WTaZr in Imma by DFT-PBEsol -> V/N 18.9 A^3/atom
Ga₂Cu₂Y in P4/nmm by DFT-PBEsol -> V/N 16.5 A^3/atom
W2OsB2 in Pnnm by DFT-r2SCAN -> V/N 11.2 A^3/atom
UThCs₂S₆ in Fm-3m by r2SCAN+rVV10 -> V/N 29.8 A^3/atom
LaSnBi in P4/nmm by DFT-r2SCAN -> V/N 31.9 A^3/atom
Al₈La in I4/mmm by DFT-r2SCAN -> V/N 18.9 A^3/atom
Be₂PuNaH₈ in P-3 by DFT-r2SCAN -> V/N 10.5 A^3/atom
Ni₅Ti in Cmmm by DFT-r2SCAN -> V/N 11.1 A^3/atom
C₁₀H₁₀F₆N₂O₄ in P2₁/c by r2SCAN+rVV10 -> V/N 10.0 A^3/atom
BaTe₄O₉ in C2/c by DFT-r2SCAN -> V/N 17.1 A^3/atom; vs measured: volume 16.88 Å³/atom (293 K, diffraction)
GdₓBi₁₋ₓVO₄ (x = 0.25) in I4₁/amd, random solid solution by DFT-r2SCAN -> V/N 14.2 A^3/atom
Al₂CoPd₆ in Fmmm by PET-OMat-S (machine-learned potential) -> V/N 14.5 A^3/atom
Ti3AgN in Cmcm by DFT-r2SCAN -> V/N 14.2 A^3/atom
BaNiTe3 in Cmcm by DFT-r2SCAN -> V/N 28.7 A^3/atom
hexagonal V₂N by DFT-r2SCAN -> V/N 10.3 A^3/atom
GeSi4 in I-4m2, at 1 GPa by PET-OMAD-S (machine-learned potential) -> V/N 20.2 A^3/atom